First-principles data

Formula & Symmetry & measured & Theory & Result \\
\hline
F12 Sr1 Tl2 V3 & C2/m & - & r²SCAN+U & net magnetization 0.12 T; electron spin polarisation at εF 19 % \\
MnNiAl2 & P4/mmm & Ni0.5Mn0.5Al (alloy, Pm-3m): saturation moment per atom 0.385 μB (4 K, vibrating sample magnetometry) & r2SCAN & net magnetization 0.65 T; electron spin polarisation at εF 7 % \\
cubic CsEuCl3 & - & - & r²SCAN+rVV10 & net magnetization 0.47 T \\
F3 Mn1 & C2/c & - & r²SCAN+U & net magnetization 0.92 T \\
Ni3RhPt3 & R-3 & - & r2SCAN & net magnetization 0.61 T; electron spin polarisation at εF -52 % \\
Cu2 Mn1 O24 P6 V3 & P1 & - & r²SCAN+U & net magnetization 0.16 T; electron spin polarisation at εF 100 % \\
AgMnO3 & P-1 & - & r²SCAN+U & net magnetization 0.42 T; electron spin polarisation at εF 75 % \\
Ag2 S3 U1 & C2/m & - & r2SCAN & net magnetization 0.17 T \\
Fe1 Sn2 Y6 & P-62m & - & r2SCAN & net magnetization 0.052 T; electron spin polarisation at εF 21 % \\
Ga3 Ir4 Mn1 & I4/mmm & - & r2SCAN & net magnetization 0.48 T; electron spin polarisation at εF 40 % \\
Mn1 P1 Se4 & C2/m & - & r²SCAN+rVV10 & net magnetization 0.21 T; electron spin polarisation at εF -20 % \\
PbPu(HF2)2F4 & C2/m & - & r2SCAN & net magnetization 0.27 T \\
Bi1 Cr1 Pd14 & P4/mmm & - & r2SCAN & net magnetization 0.14 T; electron spin polarisation at εF 28 % \\
MnAgAuAl & F-43m & - & r2SCAN & net magnetization 0.75 T; electron spin polarisation at εF -30 % \\
Pb3 Yb5 & P63/mcm & - & r2SCAN & net magnetization 0.058 T; electron spin polarisation at εF -73 % \\
FeNi & Pnma & FeNi (Fm-3m): saturation magnetisation 1.6 T (nominal composition, typical value) & r2SCAN & net magnetization 1.86 T; electron spin polarisation at εF -63 % \\
Al24 O40 Zn3 & Cm & - & r2SCAN & net magnetization 0.037 T; electron spin polarisation at εF -66 % \\
Na3Mn2Br8 & C2/m & - & r²SCAN+U+rVV10 & net magnetization 0.30 T; electron spin polarisation at εF 100 % \\
Ag2 Ba1 Cl8 Rh1 & P-1 & - & r²SCAN+rVV10 & net magnetization 0.036 T; electron spin polarisation at εF -46 % \\
MoNi12In3 & P4/mmm & - & r2SCAN & net magnetization 0.066 T; electron spin polarisation at εF -52 % \\
K2 Se1 Te2 U1 & C2/m & - & r²SCAN+rVV10 & net magnetization 0.11 T; electron spin polarisation at εF 100 % \\
Be1 Br10 Y6 & P-1 & - & r²SCAN+rVV10 & net magnetization 0.019 T; electron spin polarisation at εF 11 % \\
Bi1 Cl6 Cr1 Rb1 & C2 & - & r²SCAN+U+rVV10 & net magnetization 0.17 T \\
C18H20CoN4O6 & P-1 & - & r²SCAN+rVV10 & net magnetization 0.080 T \\